Calculated properties

G0W0 from r2SCAN gives scheelite-type CaMoO4 (I41/a) a calculated G₀W₀ quasiparticle band gap of 5.67 eV. In the lab, it shows a band gap of 4.76 eV (single crystal, optical absorption edge).